| Crystal | Symmetry | System | Method | Remark | Result | expt. |
|---|---|---|---|---|---|---|
| AuCa on top of a-HfO2 | - | - | r2SCAN | a learned potential made the glass | electrode work function (WF) after interface cleavage 2.80 eV; unrelaxed W_sep 2.27 J m-2 | - |
| Mg4InAsSe4 (11-20) surface | R3m, #160 | - | r2SCAN | - | surface IP 5.6 eV | - |
| Nb3As4 | I-43d, #220 | - | r2SCAN+rVV10 | - | formation enthalpy -0.3 eV/atom | - |
| Cu2CdSnSeS3 | Cm | - | r2SCAN | - | 1D u_rms(Cu) at 298 K 0.137 Å; 1D u_rms(Cd) at 298 K 0.125 Å; 1D u_rms(Sn) at 298 K 0.098 Å; 1D u_rms(Se) at 298 K 0.105 Å; 1D u_rms(S) at 298 K 0.105 Å | - |
| tetragonal CsPb2Br5 | - | - | PBE+D3 | - | compression modulus 16 GPa | bulk modulus 11.5 GPa (tetragonal layered, high-pressure diffraction) |
| Mg2CdS3 | Fdd2, #43 | Mg 2p, reference: magnesium, in space group 194 | r2SCAN | - | EB measured from E_VBM 48.91 eV; chemical shift of the core level -0.59 eV; core-level shift excluding final-state screening -2.16 eV; final-state contribution to the core-level shift 1.57 eV | - |
| NbRhAs2 | Pnma, #62 | Au_Rh center, 1 in 8 | r2SCAN-L | - | DOS within ~0.4 eV of EF 0.410 states/eV per atom | - |
| Mg4Ag3Ge | R-3m | neutral Ag vacancy (14-fold site), 32-atom cell | HSE06 | - | DOS within ~0.4 eV of EF 0.244 states/eV per atom | - |
| CrRuRh6 | P4/mmm | - | r2SCAN | - | g(EF) 0.93 per eV per atom | - |
| Ag2Ga2TeSe3 | C2 | at 300 K | r2SCAN+rVV10 | - | lattice contribution to the thermal conductivity along a within one grain of size 100 nm 0.56 W m-1 K-1; intragrain lattice thermal conductivity along b for a grain size of 100 nm 0.57 W m-1 K-1; c-axis κph within one 100 nm crystallite 0.61 W m-1 K-1 | - |
| Ti22Ta2O49 | Pmm2, #25 | - | r2SCAN+U | - | theoretical bandgap 1.6 eV | - |
| NaCuTiS3 | Pnma, #62 | Cu_Ti center, in the growth that favours it most | r2SCAN with HSE06 band edges | - | formation energy (charge -2, Fermi level at VBM) 2.15 eV | - |
| LaNiO2(O2) | P-1, #2 | - | r2SCAN+DMFT at 600 K | - | magnetic-ion contribution to the states at the poorer edge of that gap 40 % | - |
| Sr2Ni4GeSb3 | P-4m2 | - | r2SCAN | - | bulk resistivity times mean free path along the axis where the product is largest 26.2 ×10⁻¹⁶ Ω m² | - |
| YbGeTe3 | P-31m | - | r2SCAN+rVV10 | - | V/N 32 Å^3/atom | - |
| Cd2SSe | P-4m2, #115 | - | LDA | - | lowest optical phonon frequency at Γ (imaginary shown as negative) 40.36 cm-1 | - |